r²SCAN+rVV10 predicts that Fm-3m HfN(100) on R-3m SrCN2(01-12) has a shortest nearest-neighbour distance across the interface of 2.25 Å and a potential step due to the interface dipole of 0.96 eV.

PBEsol gives HfZrRh2Pd2Ag2 (space group Pmmm, no. 47) (m/n superlattice, m = 2, n = 2) a ΔEf of -0.61 eV atom⁻¹.

DD-r²SCANH+SOC gives Fr3HF2 (space group P-3m1, no. 164) a theoretical energy gap of 5.22 eV.

r2SCAN gives Ni50Al29Si9B12 metallic glass (remark: a learned potential made the glass; some cells are partly ordered) a KG electrical resistivity at 300 K of 174 μΩ cm.

r2SCAN predicts that Hf2GaSb3 (space group P-4m2) has an absorption cross section per unit volume of a small sphere in water from 400 to 700 nm of 9.3 μm²/μm³ and an absorption cross section per unit volume of a small sphere in water from 700 to 1350 nm of 5.9 μm²/μm³.

PBEsol predicts that the (110) surface of YScN2 (space group I41/amd) (13.3 Å film) has a conduction band minimum below the vacuum level of 2.65 eV.

r2SCAN predicts that Sr2Rh3PtGa4 (space group P-4m2, no. 115) has an electric field gradient Vzz at Sr of 0.27 ×10²¹ V/m², an electric field gradient asymmetry η at the strontium nucleus of 0.23, an absolute value of eQV_zz/h at the strontium nucleus of 1.98 MHz and a maximum strontium nuclear quadrupole resonance (NQR) frequency of 0.329 MHz.

r²SCAN+rVV10 with HSE06 band edges gives a film of Fm-3m Au(100) on Ia-3 Ho2O3(110) (remark: this method failed a lab check: a barrier's change between two metals on one substrate; 4f levels left out) a φBn of 3.08 eV and a φBp of 2.46 eV.

r²SCAN+rVV10 gives the Pt(111)/KTaO3(110) (cubic perovskite type) interface an equilibrium interfacial distance d0 of 1.82 Å.

r2SCAN gives SrNbO3 (space group Cmcm, no. 63) an average volume per atom of 13.6 Å^3/atom. Experiment gives SrNbO3 (Pnma) a volume of 13.07 Å³/atom (diffraction).

r2SCAN gives the nickel–phosphorus anti-site defect pair in tetragonal trinickel phosphide (charge: 0) a formation energy of a close antisite pair of 1.96 eV.

r²SCAN shifted to the HSE06 gap predicts that NaPu2F7 (space group R-3m, no. 166) has an optical absorption edge at 1 μm⁻¹ (direct transitions only) of 3.89 eV, a theoretical absorption edge offset above Eg of 0.05 eV, an optical absorption edge at 10 μm⁻¹ (direct transitions only) of 6.31 eV, a direct optical absorption coefficient α at λ = 589 nm of 0.00 per μm and a theoretical maximum power conversion efficiency of a 0.5 μm thick solar cell from direct absorption of 0.1 %.

r2SCAN predicts that CoU2S5 (space group C2/c, no. 15) has a stiffness coefficient c11 of 116 GPa, a stiffness coefficient c12 of 61.2 GPa, a stiffness coefficient c13 of 61.5 GPa, a stiffness coefficient c22 of 88.8 GPa, a stiffness coefficient c23 of 62.5 GPa and a stiffness coefficient c33 of 131 GPa.

r²SCAN with HSE06 band edges gives substitutional F on the O site in Ca2PtSnO6 (space group P21/c, no. 14) (4e (0.14, 0.2, 0.45)) (remark: further charges may be stable) a number of unpaired spins in charge state +1 of 0.00 and a number of unpaired spins in charge state 0 of 1.

r²SCAN+rVV10 gives RbCuZrTe3 (space group Cmcm) a ΔEf of -0.95 eV atom⁻¹.

r²SCAN+rVV10 gives LaI2 (space group I4/mmm) a ΔEf of -1.65 eV atom⁻¹.

r2SCAN predicts that AgCr(SeO3)2 (space group R-3, no. 148) has an average volume per atom of 12.9 Å^3/atom.

r2SCAN predicts that Cu2Al2Se3S (space group C2, no. 5) has a maximum Pockels coefficient r_max of 0.71 pm/V.

AM05 gives Ag6Si (space group P4/mmm, no. 123) (remark: without LO-TO splitting) a maximum zone-center phonon frequency (no LO-TO splitting) of 294 cm^-1.

r2SCAN predicts that Sc3PdAl3Ge2 (space group P-62m, no. 189) has an ωp of 2.99 eV, an rms electron group velocity at EF of 3.73 ×10⁵ m/s, a product of electrical resistivity ρ and carrier mean free path λ of 22.1 ×10⁻¹⁶ Ω m², a lowest Drude plasma frequency of 2.54 eV, a largest intraband plasma frequency of 3.19 eV and a ρλ product along the best axis of 19.5 ×10⁻¹⁶ Ω m².

r2SCAN predicts that MnNi6Zn (space group P4/mmm) has a ΔEf of -0.15 eV atom⁻¹.

r2SCAN predicts that the (110) facet of CuCrSnS4 (space group Imma, no. 74) (terminated by a half-occupied layer of Cu, with S beneath, from the bulk band edges) has a conduction band minimum below the vacuum level of 4.83 eV.

r2SCAN gives Sc6PtAs2 (space group P-62m) an average partial charge on scandium by Bader partitioning of 1.34 e, an average partial charge on platinum by Bader partitioning of -3.56 e and an average partial charge on arsenic by Bader partitioning of -2.24 e.

r²SCAN+rVV10 predicts that La6BiAs2P3 (space group C2/m) has a rigidity modulus of 42.7 GPa, a modulus of elasticity in tension of 107 GPa, a Poisson ratio of 0.25, a ρ_calc of 6.01 g cm⁻³, a K of 70.4 GPa and a universal anisotropy index A^U of 0.83.